Calculated properties

Compound  Space group  System  Theory  Remark  Result  experiment
Zn2Cd3Se3Te2  R3m  -  Stillinger-Weber (force field)  without LO-TO splitting  maximum zone-center phonon frequency (no LO-TO splitting) 304 cm⁻¹  -
CaMg2Sb2  P-3m1  -  HSE06 with spin–orbit coupling  -  thermoelectric power of the undoped crystal parallel to the a axis at 600 K -529 μV K⁻¹; thermoelectric power of the undoped crystal parallel to the a axis at 900 K -384 μV K⁻¹; undoped c-axis Seebeck coefficient at 600 K 717 μV K⁻¹; undoped c-axis Seebeck coefficient at 900 K 461 μV K⁻¹  -
PtC10N2H8Cl2F2  P-1, triclinic  -  r2SCAN+rVV10  -  elastic stiffness C45 2.4 GPa; elastic stiffness C46 0.1 GPa; elastic stiffness C56 -1.3 GPa  -
Eu2SiN3  Cmce, orthorhombic  -  r2SCAN  -  ε2^inter(0.5 eV) 8.2; ε2^inter(0.75 eV) 3.6; ε2^inter(1 eV) 0.84; ε2^inter(1.25 eV) 0.11; ε2^inter(1.5 eV) 0.93; ε2^inter(2 eV) 3.0  -
Sr2Sc3Bi4  P2_1/c, monoclinic  -  r2SCAN+rVV10  -  unscreened plasma frequency 0.82 eV; √⟨v_F²⟩ 1.30 ×10⁵ m/s; product of resistivity and mean free path 105 ×10⁻¹⁶ Ω m²; minimum plasma frequency 0.76 eV; largest intraband plasma frequency 0.84 eV; electrical resistivity times electron mean free path (ρ·λ) for transport along the best axis 98.9 ×10⁻¹⁶ Ω m²  -
Rb2LiPuF6  Fm-3m, cubic  -  r2SCAN+U  -  Rb-site Vzz 0.086 ×10²¹ V/m²; ηQ(Rb) 0.00; Rb quadrupolar coupling constant CQ (absolute value) 0.278 MHz; highest-frequency Rb NQR line 0.139 MHz; Li-site Vzz -0.024 ×10²¹ V/m²; ηQ(Li) 0.00  -
WAlC2  P3m1  -  r2SCAN  -  basal-plane resistivity scaling figure of merit (ρ0λ) 17.80 10⁻¹⁶ Ω m²; ρλ figure of merit for c-axis transport 12.82 10⁻¹⁶ Ω m²  -
Pb6S3SeTe2  C2/m, monoclinic  -  PET-OMat-S (machine-learned potential)  -  mean atomic volume 30.2 Å³/atom  -
double perovskite Ca2AlNbO6  -  -  HSE06  -  computed minimum vertical gap between the valence and conduction bands 5.17 eV; computed SOC-corrected band gap 5.09 eV  -
Heusler NbCo2Al  -  -  GAM  -  density of states within about 0.4 eV of the Fermi energy 0.410 states/eV per atom; highest spin magnetic moment among all atomic sites 1.145 μB  ordered moment 0.67 μB (for Co)
(0001) SbSiTe3 surface  R-3, rhombohedral  -  r2SCAN+D3  -  surface ionization potential (IP) 4.92 eV  -
cubic PtP2(110) on cubic SrTiO3(110), lattice match 2  -  -  r2SCAN+rVV10  -  W_sep 1.30 J m⁻²; shortest interatomic distance across the interface 2.14 Å; interfacial dipole shift 0.985 eV  -
RaF2  Fm-3m  -  r2SCAN  -  E_form -4.07 eV atom⁻¹  -
K2Co(SeO4)2·2H2O  P-1, triclinic  -  r2SCAN+U  -  Néel transition temperature 3.4 K; magnetic transition temperature from mean-field theory (MFT) 13 K; asymptotic Curie temperature -13 K; width of the magnon spectrum 2.3 meV; maximum spin-wave velocity 1.9 km/s; minimum magnon velocity v_min 0.14 km/s  -
MnFeBr4  C2/m, monoclinic  -  r2SCAN+U+rVV10  -  net magnetization 0.17 μB/atom  -
rhombohedral KTbS2(10-14) grown on cubic BaSnO3(100)  -  -  r2SCAN+rVV10 with HSE06 band edges  4f levels left out  hole barrier from KTbS2 into BaSnO3 1.92 eV; electron barrier from BaSnO3 into KTbS2 2.47 eV  -
half-Heusler ZrCoSb  -  -  rVV10  -  elastic stiffness coefficient c33 251 GPa; elastic stiffness coefficient c44 64.5 GPa; elastic stiffness coefficient c66 64.5 GPa  -
Ti2Sn3  Cmce  -  r2SCAN  -  unscreened plasma frequency 2.22 eV; √⟨v_F²⟩ 3.13 ×10⁵ m/s; product of resistivity and mean free path 34.7 ×10⁻¹⁶ Ω m²; minimum plasma frequency 1.72 eV; largest intraband plasma frequency 2.68 eV; electrical resistivity times electron mean free path (ρ·λ) for transport along the best axis 25.2 ×10⁻¹⁶ Ω m²  -
K4Mg3H10  I4/mmm, tetragonal  -  r2SCAN  -  theoretical density 1.69 g/cc; E_hull (compound itself excluded from the hull) 0 meV/atom; cohesive energy of the solid 2.23 eV atom⁻¹  -
H2InIBr4  P1, triclinic  -  rVV10  -  bulk modulus 9 GPa  -
MoCu3Se4  P-43m, cubic  neutral selenium-on-molybdenum antisite, 32-atom cell, chemical potentials of the pure elements  r2SCAN  -  formation enthalpy 2.49 eV  -
Cu14AgGa  Amm2, orthorhombic  -  r2SCAN  -  n(Cu 3d) per atom summed over filled states 9.8; occupied Cu 3d band centre relative to EF -3.01 eV; n(Ag 4d) per atom summed over filled states 9.8; occupied Ag 4d band centre relative to EF -5.94 eV; n(Ga 4s) per atom summed over filled states 1.4; occupied Ga 4s band centre relative to EF -7.32 eV  -
Ba5SnBi2  Pnma, orthorhombic  Sn-119 Mossbauer data  r2SCAN+rVV10  -  isomer shift (IS) at the Sn site relative to CaSnO3 or SnO2 1.96 mm/s; Sn quadrupole splitting -0.72 mm/s; Sn-site Vzz 7.79 ×10²¹ V/m²; ηQ(Sn) 0.88  -
BaAg2SnS4  I222  -1.2% uniaxial strain along [010]  r2SCAN  -  lowest zone-center optical phonon frequency (negative if imaginary) 48.09 cm⁻¹  -